Calculations on LaMgFe₄ (space group No. 216) with r²SCAN + spin-orbit coupling yield a spin contribution to the magnetization of 1.11 T.

With r²SCAN, we obtain for Ti₂Pd₉Te (space group No. 123) a CIELAB lightness L* of 83, a colour parameter a* of 0.00, a CIELAB yellow-blue coordinate b* of 3 and a C* (CIELAB color) of 3.

Calculations on n-type carriers in BaGaAlSe₄ (space group No. 125) with HSE06 + spin-orbit coupling yield a thermoelectric power at room temperature and a carrier density of 1e+18 cm⁻³ of -354 μV/K, a thermoelectric power at room temperature and a carrier density of 1e+19 cm⁻³ of -170 μV/K and a thermoelectric power at room temperature and a carrier density of 1e+20 cm⁻³ of -47 μV/K.

Calculations on double perovskite La₂NiMnO₆ (space group No. 14) with r²SCAN+U (remark: without LO-TO splitting) yield a highest phonon wavenumber at q = 0 (without LO–TO splitting) of 658 1/cm.

With r²SCAN, we obtain for SrPd₄Pt (space group No. 65) an ε″ (interband, 3 eV) of 9.6 and an ε″ (interband, 5 eV) of 4.3.

Calculations on AgCuPtO₄ (space group No. 74) with r²SCAN+U yield an Ag 4d PDOS per atom integrated over occupied states of 9.7, a normalized first moment of the occupied Ag 4d projected density of states about EF of -2.44 eV, a Cu 3d PDOS per atom integrated over occupied states of 9.2, a normalized first moment of the occupied Cu 3d projected density of states about EF of -3.83 eV, a Pt 5d PDOS per atom integrated over occupied states of 7.5 and a normalized first moment of the occupied Pt 5d projected density of states about EF of -4.18 eV.

Calculations on Zn3BeSe4 (space group I-42m) with r²SCAN yield a calculated bandgap energy of 2.5 eV.

Calculations on La2Pt2Al (space group Immm) (on the lattice of La2Ni2Al) with PBEsol (remark: without LO-TO splitting) yield a highest phonon wavenumber at q = 0 (without LO–TO splitting) of 355 1/cm.

Calculations on IrSF (space group P3m1) with HSE06 + spin-orbit coupling yield a σa/τ (undoped, 900 K) of 5.6e-05 ×10¹⁸ per Ω m s and a conductivity-to-relaxation-time ratio (undoped, c direction, 900 K) of 9.9e-05 ×10¹⁸ per Ω m s.

With r²SCAN, we obtain for Zr₉C (space group No. 194) a ΔEf of -0.2 eV atom⁻¹.

Calculations on Ca₂Ni₃RhSb₄ (space group No. 115) with r²SCAN yield a ħω_p of 3.91 eV, a r.m.s. Fermi speed of 4.32 ×10⁵ m/s, a ρ·λ of 15.1 ×10⁻¹⁶ Ω m², a ħω_p,min of 2.75 eV, a largest principal value of ωp of 4.37 eV and a product of resistivity and electron mean free path along the most favourable axis of 12.0 ×10⁻¹⁶ Ω m².

With r²SCAN, we obtain for ZnGaSn (space group I4mm) a ħω_p of 10.07 eV, a r.m.s. Fermi speed of 14.5 ×10⁵ m/s, a ρ·λ of 7.35 ×10⁻¹⁶ Ω m², a ħω_p,min of 8.57 eV, a largest principal value of ωp of 10.74 eV and a product of resistivity and electron mean free path along the most favourable axis of 6.59 ×10⁻¹⁶ Ω m².

With PBEsol, we obtain for a (10-10)-oriented surface of Sc₃SeS₂ (space group No. 194) a surface formation energy of 0.8 J/m².

With r²SCAN, we obtain for a (20-1)-oriented surface of Mn₄As₃ (space group No. 12) (terminated by half a plane of Mn, with MnAs beneath and, on the other side, terminated by half a plane of Mn, with Mn and As beneath) an averaged surface energy E_surf of 0.79 J/m² and an average tensile surface stress (τ11 + τ22)/2 of 0.8 N/m.

Calculations on Si incorporated on the Ga sublattice (Si(Ga)) in GaAl₃As₄ (space group No. 215) (under the most favorable growth conditions for the defect) with r²SCAN with HSE06 band edges yield a formation energy at the VBM for charge state +1 of -0.63 eV, a formation energy at the VBM for charge state 0 of 1.25 eV and a formation energy at the VBM for charge state -1 of 3.49 eV.

Calculations on Ag₂PdO₂ (space group No. 12) with r²SCAN yield a ΔEf of -0.3 eV atom⁻¹.

Calculations on LiBaGdS3 (space group C2/m) with r²SCAN yield a minimum lithium–sulfur bond distance d_min of 2.60 angstrom, a minimum gadolinium–sulfur bond distance d_min of 2.76 angstrom and a minimum barium–sulfur bond distance d_min of 3.07 angstrom.

Calculations on Zr₂V₄Zn₃N₃ (space group No. 15) with r²SCAN yield a C11 of 355 GPa, a C12 of 91.5 GPa, a C13 of 103 GPa, a C22 of 341 GPa, a C23 of 110 GPa and a C33 of 309 GPa.

With HSE06+D3, we obtain for lawsonite (CaAl₂Si₂O₇(OH)₂·H₂O) (space group No. 63) a mean atomic volume of 9 A^3/atom. When CaAl2Si2O7(OH)2·H2O (Cmcm) is measured, the volume is 8.90 Å³/atom (diffraction).

Calculations on Ni₃Cu (space group No. 194) with r²SCAN + spin-orbit coupling yield a spin contribution to the magnetization of 0.51 T.

Calculations on Ba₂CaPd₃O₆ (space group No. 69) with r²SCAN yield an incompressibility of 86 GPa.

With HSE06, we obtain for a (110)-oriented surface of SrCaHgAs₂ (space group No. 36) (12.7 Å thick film) a calculated bandgap energy of 1.1 eV.

With r²SCAN, we obtain for a (10-12)-oriented surface of KNa₃Li₄(O₂)₄ (space group No. 164) a VBM depth below vacuum of 2.4 eV.

With r²SCAN, we obtain for Ba₂Ho(BO₃)₂Cl (space group No. 11) (temperature: 300 K) a lattice thermal conductivity along the a axis of 1.6 W/m·K, a κ_lat (b axis) of 1.6 W/m·K and a phonon thermal conductivity parallel to c of 1.2 W/m·K.

With r²SCAN+rVV10, we obtain for the AuI homobilayer (remark: this method failed a lab check: normal stiffness) a kn of 37.7 GPa/nm.

Calculations on RuNi2Pt2Pd (space group P4/mmm) with PET-OMat-S (machine-learned potential) yield a Voigt–Reuss–Hill shear modulus of 92.06 GPa, a Hill-averaged Young's modulus of 241.3 GPa, a C11 of 349.7 GPa, a C12 of 139.3 GPa, a C13 of 171.5 GPa and a C33 of 257.9 GPa.

Calculations on Zr5CN4 (space group I4/m) with r²SCAN (remark: metallic, and in good metals electrons carry most of the heat) yield a ratio of bulk modulus to shear modulus of 1.55, a longitudinal sound velocity of 8.19 km/s, a transverse speed of sound of 4.83 km/s, an average sound speed v_avg of 5.35 km/s, a characteristic Debye temperature Θ of 691 K and a lower limit of lattice thermal conductivity of 1.9 W/m·K.

Calculations on glassy GeSeS (atomic ratio Ge:Se:S = 8:9:83) with r²SCAN+rVV10 (remark: a learned potential made the glass) yield an isochoric specific heat capacity from harmonic phonons at 500 K of 0.601 kJ/(kg K) and an isochoric specific heat capacity from harmonic phonons at 600 K of 0.610 kJ/(kg K).

With r²SCAN, we obtain for post-perovskite CaSnO₃ a calculated direct gap Eg,dir with spin-orbit coupling included of 3.34 eV.

With Eliashberg theory (on r²SCAN's linear response, with PBEsol's spin-orbit correction), we obtain for TaNb₂Mo₂ (space group No. 63) an electronic heat capacity coefficient calculated with r2SCAN, after any correction for spin-orbit interaction of 13.70 mJ/(mol K²), an anisotropic Eliashberg Tc (r2SCAN, with any spin-orbit correction) of 1.7 K, an EPC constant λ of 0.52, a superconducting critical temperature Tc from the isotropic Eliashberg equations of 1.3 K, a defect-free London length λL calculated with r2SCAN, including the spin-orbit correction if any of 36 nm and a ξ0 (clean limit, r2SCAN + any SOC correction) of 428 nm.

Calculations on 2H-NbS₂ (+2.25% equibiaxial strain in (0001)) with N12 yield a density of electronic states g(E) within roughly 0.2 eV on either side of the Fermi level of 1.024 states/eV per atom.

With r²SCAN, we obtain for HfVS₂Se₂ (space group No. 10) a density of electronic states g(E) within roughly 0.4 eV on either side of the Fermi level of 0.404 states/eV per atom, an electron spin polarization in an energy window around EF of 73.63 % and a max. atomic spin moment ms of 1.310 Bohr magnetons.